Simulation summary

| formula | symmetry | system | method | remark | result | experiment |
|---|---|---|---|---|---|---|
| IrO2(100)/AlGa3N4(010) [wurtzite (11-20)] | - | - | r2SCAN+rVV10 | - | shortest distance across 1.49 Å; interface dipole 1.40 eV | - |
| Rb2SnBr3Cl | Immm | - | r2SCAN+rVV10 | - | nearest neighbours (Sn–Cl) 2.73 Å; nearest neighbours (Sn–Br) 2.85 Å; nearest neighbours (Rb–Br) 3.34 Å | - |
| Ba2Au3Ga4Bi | P-4m2 | - | DFT-r2SCAN | - | permittivity at 633 nm (ε1) -3.8; permittivity at 633 nm (ε2) 20 | - |
| In3GaN4 | P-43m | - | MACE-MPA-0 (machine-learned potential) | - | lowest optical phonon at the zone centre (negative if imaginary) 115.5 cm⁻¹ | - |
| ZrSiO4(110)/TiN(100) | - | - | r2SCAN+rVV10 | this method missed its lab check | electronic permittivity of the film along the normal 3.83 | - |
| Ag3GeF7 | Cm | - | DFT-r2SCAN | - | mean Bader basin volume (Ag) 18.7 Å³; mean Bader basin volume (Ge) 5.5 Å³; mean Bader basin volume (F) 13.1 Å³ | - |
| AgAu2TeSe3I | Cm | under uniaxial strain of +1.5% in the [001] direction | DFT-PBEsol | - | volume 27 Å³ per atom | - |
| Ca2CoO3 | P-3m1 | - | rigid-ion Morse (force field) | - | lowest optical phonon at the zone centre (negative if imaginary) 97.87 cm⁻¹ | - |
| RhSi(100)/trigonal SiO2(01-11) | - | - | r2SCAN+rVV10 | this method failed a lab check: work of separation | work of separation 0.997 J/m² | - |
| CeRh3 | Pm-3m | - | r2SCAN-L | - | volume 17 Å³ per atom | volume = 16.28 Å³/atom (diffraction) |
| Cs3BiO3(100) surface | P2_13 | O termination above Cs, BiO and Cs2O, from the bulk band edges | r2SCAN+rVV10 | - | surface electron affinity 0.9 eV | - |
| Sb2Se3(100) covered by Mg2Ge(111) | - | - | r2SCAN+rVV10 with HSE06 band edges | - | valence offset (film less substrate) 1.10 eV; conduction offset (film less substrate) 0.180 eV | - |
| Cs2Cu3CrF12 | R-3m | - | r2SCAN+U | - | energy above hull 0.0 meV/atom; density 4.35 g/cm³ | - |
| Sc2PtAg | Fm-3m | - | DFT-r2SCAN | metallic, and in good metals electrons carry most of the heat | bulk over shear modulus 3.07; longitudinal sound speed 4.44 km/s; transverse sound speed 2.12 km/s; mean sound speed 2.38 km/s; Debye temperature 267 K; minimum lattice thermal conductivity 0.69 W/(m K) | - |
| Ba5V3O12F | P63/m | O vacancy, site 12i at 0.09 0.35 0.58, in the growth that favours it most | r2SCAN with HSE06 band edges | further charges may be stable | formation energy with Fermi level at valence band top (charge +2) -5.69 eV; formation energy with Fermi level at valence band top (charge +1) -2.85 eV; formation energy with Fermi level at valence band top (charge 0) 0.63 eV; formation energy with Fermi level at valence band top (charge -2) 12.17 eV | - |
| V12Ni | R-3m | - | DFT-r2SCAN | - | nearest neighbours (V–V) 2.28 Å; nearest neighbours (V–Ni) 2.46 Å | - |
| Y2FeRh2Ir2B4 | Fmmm | - | DFT-r2SCAN | - | elastic constant (C44) 114 GPa; elastic constant (C55) 100 GPa; elastic constant (C66) 109 GPa | - |
| Zr3ZnN | Pm-3m | - | DFT-r2SCAN | - | elastic constant (C11) 276 GPa; elastic constant (C12) 86.6 GPa; elastic constant (C44) 65.8 GPa | - |
| C9H18N2O3S | P-1 | - | r2SCAN+rVV10 | - | energy above hull 144 meV/atom; cohesive energy 4.33 eV/atom; density 1.39 g/cm³ | - |
| Ba2HgCrO6 | P-1 | - | DFT-r2SCAN | - | field gradient Vzz (Cr) -1.69 ×10²¹ V/m²; field gradient's asymmetry (Cr) 0.57; quadrupole coupling size (Cr) 6.12 MHz; highest NQR line (Cr) 3.22 MHz | - |
| Ca2ScTaO6(010) surface | P2_1/m | Ca2O2 termination above 2 O and, on the other side, 2 O termination above ScTa | DFT-r2SCAN | - | mean surface energy 1.30 J/m²; filled surface states above valence top 0.53 eV; mean tensile surface stress averaged over directions 0.7 N/m | - |
| TiNbRu | I4mm | - | mBEEF | - | density of states within about 0.2 eV of the Fermi level 0.381 states/eV per atom; mean Fermi velocity 5.946 10⁵ m/s | - |
| CaNb2F11 | Ibam | - | DFT-HSE06 | - | calculated band gap 0.0 eV | - |
| SrAl2Te4 | I422 | - | DFT-HSE06 | - | calculated band gap 2.2 eV | - |